How well do first-principles methods describe lizardite-1T (Mg3Si2O5(OH)4)?

Density. Calculations give 2.58 g/cm³ with r²SCAN, 2.621 g/cm³ with HSE06+D3, 2.63 g/cm³ with r²SCAN+D3, 2.54 g/cm³ with HSE06 and 2.62 g/cm³ with r²SCAN+rVV10. In the lab it is 2.55 g/cm³ (lizardite), 2.53 g/cm³ (lizardite), 2.57 g/cm³ (lizardite, average specific gravity of natural mineral) and 2.601 g/cm³ (lizardite, 298 K).

Lattice constant c. Calculations give 7.234 Å with HSE06+D3. In the lab it is 7.31 Å (lizardite 1T), 7.335 Å (lizardite, natural serpentinite sample, powder XRD) and 7.257 Å (diffraction).

Lattice thermal conductivity at 300 K. Calculations give 14.78 W/(m K) with Boltzmann equation in r²SCAN+rVV10. Experiment gives 2.33 W/(m K) (thermal conductivity, lizardite, 298 K).

Volume. Calculations give 9.91 Å³/atom with r²SCAN, 9.73 Å³/atom with r²SCAN+D3, 10.05 Å³/atom with rVV10, 9.922 Å³/atom with SevenNet-l3i5+D3(BJ) (machine-learned potential), 9.76 Å³/atom with r²SCAN+rVV10, 9.733 Å³/atom with r²SCAN+D3(BJ), 9.753 Å³/atom with HSE06+D3, 10.07 Å³/atom with HSE06, 9.378 Å³/atom with LDA and 10.06 Å³/atom with the RPA on the volume (on r²SCAN's orbitals). In the lab it is 9.89 Å³/atom (diffraction), 9.94 Å³/atom (diffraction), 9.95 Å³/atom (diffraction) and 9.95 Å³/atom (293 K, diffraction).

Lattice constant a. Calculations give 5.294 Å with HSE06+D3. Experiment gives 5.329 Å (lizardite, natural serpentinite sample, powder XRD) and 5.338 Å (diffraction).